Calculated properties

| crystal | space group | system | theory | V/N [Å3/atom] | lab value |
|---|---|---|---|---|---|
| cubic Laves phase HfW2 | - | - | r2SCAN | 18.2 | volume 18.28 Å³/atom (diffraction) |
| Al1 Ba2 O6 Sb1 | Fm-3m, #225 | - | r2SCAN | 12.7 | - |
| Cd1 Pt1 Sc2 | Fm-3m, #225 | - | r2SCAN | 19.4 | - |
| TiNb2 | P-3m1 | - | PBE | 17.9 | - |
| Cs1 F6 V2 | Imma, #74 | - | r2SCAN | 16.0 | - |
| antifluorite Na2Te | - | -0.8% biaxial strain parallel to (001) | PBE | 32.6 | unstrained Na2Te (Fm-3m): volume 32.60 Å³/atom (diffraction) |
| F1 Hf1 K1 O2 | P4/mmm, #123 | - | HSEsol | 14.0 | - |
| Hf4N3Cl2 | R3m | - | r2SCAN+rVV10 | 14.5 | - |
| Cs1 I3 V1 | P63/mmc, #194 | non-spin-polarized | PBEsol | 35.2 | Cs1 I3 V1 (P63/mmc): volume 38.72 Å³/atom (diffraction) |
| LuAlF6 | P21/m | - | r2SCAN | 10.9 | - |
| Re2TeSe3 | P-1 | - | optB86b-vdW | 22.2 | - |
| VRe5B3 | Fmm2 | - | r2SCAN | 11.3 | - |
| Li2 Si1 Te5 Zn2 | C2, #5 | - | r2SCAN | 29.2 | - |
| Dy2 O1 S2 | Pnma, #62 | - | r2SCAN | 19.8 | volume 19.77 Å³/atom (diffraction) |
| Hg3Sb2F12 | P-1 | - | r2SCAN+D4 | 17.0 | - |
| ordered Mg2.5Zn1.5Ta2O9 | P3, #143 | - | r2SCAN+rVV10 | 10.7 | - |
| ordered Mg0.5Cd0.5Se | P3m1, #156 | - | PBE | 28.3 | - |
| zincblende GaP | - | -0.5% biaxial strain parallel to (001) | PET-OMAD-S+D3(BJ) (machine-learned potential) | 19.4 | unstrained GaP (F-43m): volume 20.24 Å³/atom (diffraction) |
| Li2BaAs2 | I4/mmm | - | r2SCAN+rVV10 | 21.7 | - |
| Cu2Sn3S7 | P63 | - | r2SCAN | 20.9 | - |
| Ra10V6O25 | P-6 | - | r2SCAN | 19.6 | - |
| NiAs-type IrSn | P63/mmc, #194 | - | r2SCAN | 19.4 | volume 19.05 Å³/atom (diffraction) |
| Mg1 O3 Zn2 | I-4m2, #119 | - | PBE+D3(BJ) | 12.1 | - |
| Ra2MgCl6 | Fm-3m | - | r2SCAN+rVV10 | 26.0 | - |